Crystal  Space group  System  lab value  Method  Cell volume per atom [Å^3/atom]
Rh$_{8}$Mo$_{5}$Mg$_{7}$  P4/mmm, no. 123  -  -  DFT-r2SCAN  15.0
BaP$_{2}$N$_{4}$  F$\bar{4}$3m, no. 216  -  -  DFT-r2SCAN  14.4
hcp Hf  P63/mmc  -  volume 22.35 Å³/atom (diffraction)  DFT-PBE  22.4
CsCl-type RbBr  Pm-3m  -  RbBr (Fm-3m): volume 40.65 Å³/atom (diffraction)  PET-OMAD-S (machine-learned potential)  33.8
MnK$_{2}$Si$_{3}$O$_{9}$  R3, no. 146  -  -  PBE+U  14.4
Re$_{3}$N$_{7}$  P$\bar{4}$2$_{1}$m, no. 113  spin polarization neglected  -  DFT-PBE  17.4
MgAs  F-43m  -  -  r2SCAN+rVV10  27.2
LiRh2Zn  Fm-3m  -  -  DFT-r2SCAN  12.8
AlGaN$_{2}$  R3m, no. 160  pressure: 4.5 GPa  -  PET-MAD-S 1.6 (machine-learned potential)  10.7
MnMgN$_{2}$  R$\bar{3}$m, no. 166  -  -  DFT-r2SCAN  9.1
NiCoIr$_{2}$Ru$_{4}$  Pmmn, no. 59  (2+2) SL  -  DFT-PBE  13.2
ZrPSe  P4/nmm, no. 129  -  -  r2SCAN+rVV10  19.6